We ran PBEsol+DMFT on Sr2NbO4 in I4/mmm (+2% uniaxial strain along [110]) and found that its Sommerfeld coefficient γ is 12.684 mJ/(mol K²).
When Fe2Si3Sn in I4mm is calculated with PBEsol+DMFT, the Sommerfeld coefficient γ is 4.086 mJ/(mol K²).
We ran PBEsol+DMFT on Co2Nb in P63/mmc (under biaxial strain of -0.8% in the (0001) plane) and found that its Sommerfeld coefficient γ is 14.898 mJ/(mol K²). Measurements on unstrained Co2Nb (MgCu2 type, Fd-3m) find a Sommerfeld coefficient of 18.9 mJ/(mol K²).
We ran PBEsol+DMFT on Nb3W in Immm and found that its Sommerfeld coefficient γ is 11.280 mJ/(mol K²).
We ran PBEsol+DMFT on D019 InNi3 (-1.6% axial strain in the [0001] direction) and found that its Sommerfeld coefficient γ is 28.452 mJ/(mol K²). In the lab, InNi3 (P63/mmc) shows a Sommerfeld coefficient of 51.6 mJ/(mol K²) (with the phonons' share taken from Ni₃Sn, at a low temperature, from the heat capacity, on a sintered polycrystal).
We ran PBEsol+DMFT on Hf2PtV in P4/mmm and found that its Sommerfeld coefficient γ is 17.612 mJ/(mol K²).
We ran PBEsol+DMFT on CoPtSi2Sr2 in P-4m2 (under biaxial strain of -1.6% in the (001) plane) and found that its Sommerfeld coefficient γ is 6.078 mJ/(mol K²).
When Co2NbSi2 in I4/mmm is calculated with PBEsol+DMFT, the Sommerfeld coefficient γ is 6.615 mJ/(mol K²).